Boltzmann equation in r²SCAN+rVV10 gives chalcopyrite CuGaS2 a Wigner coherence term as a fraction of the total lattice thermal conductivity at 300 K (r2SCAN, Boltzmann transport) of 1.33 %, a κL,max/κL,min at 300 K (r2SCAN, BTE) of 1.12, a worst-direction phonon thermal conductivity kph at 300 K (Boltzmann transport, r2SCAN) of 12.04 W/m-K, an average relative linewidth ⟨Γ/ω⟩ at 300 K from the r2SCAN phonon Boltzmann equation of 2.24 % and a directionally averaged lattice thermal conductivity κL at 300 K from the r2SCAN phonon BTE of 12.54 W/m-K. Experiment gives CuGaS2 (I-42d) a thermal conductivity of 9.3 W/(m K) (295 K).

BEEF-vdW predicts that C15 YFe2 [Fd-3m, cubic] has a net spin moment of 1.19 μB/atom. As measured, it has a saturation moment per atom of 1 μB (10 K, saturation magnetisation).

r2SCAN predicts that VCuSb [P4/nmm] has an ωp of 3.91 eV, a Fermi-surface rms average of vF of 3.97 ×10⁵ m/s, a ρ0λ product of 15.0 ×10⁻¹⁶ Ω m², a plasma frequency along the direction where it is lowest of 2.04 eV, a maximum plasma energy ħω_p of 4.56 eV and a resistivity–mean free path product along the best axis of 11.7 ×10⁻¹⁶ Ω m².

r2SCAN predicts that the Zr-Cu compound Zr3Cu [Imm2, orthorhombic] has a free-carrier plasma energy without interband screening of 3.34 eV, a lowest principal unscreened plasma frequency of 2.75 eV, a ħω of the lowest plasmon of 14.90 eV, a quasi-static Q_LSPR (−ε1/ε2) at 633 nm of 0.15, a solar absorptance of an opaque sample of 38 % and a visible light transmission (VLT) through a 10 nm film of 21 %.

r2SCAN gives CdBe3Te4 [P-4m2] a calculated density of 5.29 g/cm^3, a decomposition energy (negative if stable) of 42 meV/atom and an atomization energy per atom of 3.14 eV/atom.

HSE06 predicts that YSi3 [Cmcm] has a D(E) averaged from about 0.4 eV below to about 0.4 eV above EF of 0.281 states/eV per atom.

r2SCAN gives Cu6Zn3Si [P21/m] a net spin moment of 0.00 μB/atom.

r2SCAN predicts that MgIr3 [Imm2] has a G of 137 GPa, a Young's modulus E of 351 GPa, a Poisson's ratio (μ) of 0.28, a calculated density of 17.3 g/cm^3, an incompressibility K of 270 GPa and a Ranganathan–Ostoja-Starzewski anisotropy index of 0.23.

r²SCAN+U shifted to the HSE06 gap gives Rb2UI4Br2 [C2/m, monoclinic] a refractive index (589 nm, 46° from c) of 1.92, a refractive index for 589 nm light polarised at an angle of 38° to the a-axis of 1.98 and a refractive index nb at 589 nm of 2.01.

r²SCAN with hybrid band edges gives the GaN/Zr0.7Nb0.3O2.15 interface (remark: a learned potential made the glass) a barrier height for holes going from the semiconductor to the insulator of 1.055 eV.

r2SCAN gives Ba6Ru3O12Cl2 [P-3m1, trigonal] a B0 of 60 GPa.

HSE06 gives NaCd2F5 [Cmcm] a theoretical Eg of 5.44 eV.

r²SCAN+rVV10 with HSE06 band edges gives Cm InGa3N4(010) [wurtzite (11-20)] on Pmc21 AlInN2(100) [wurtzite (11-20)] a barrier height for holes going from the film to the substrate of 0.295 eV and a barrier height for electrons going from the substrate to the film of -0.0326 eV.

r2SCAN predicts that Rb4KPd3F12 [Im-3m] has an electron occupation of the 4p subshell per rubidium atom of 6.0, a centroid of the occupied Rb 4p PDOS (EF = 0) of -9.94 eV, an electron occupation of the 3p subshell per potassium atom of 5.9, a centroid of the occupied K 3p PDOS (EF = 0) of -11.80 eV, an electron occupation of the 4d subshell per palladium atom of 8.2 and a centroid of the occupied Pd 4d PDOS (EF = 0) of -2.61 eV.

r²SCAN+rVV10 gives the potassium magnesium chloride K4Mg3Cl10 [I4/mmm, tetragonal] an electron mass m* in the basal (ab) plane of 0.40 mₑ and an electron effective mass along c of 0.77 mₑ.

HSE06 predicts that the cesium silver bromide CsAgBr2 [P4/nmm, tetragonal] has a theoretical Eg of 3.01 eV.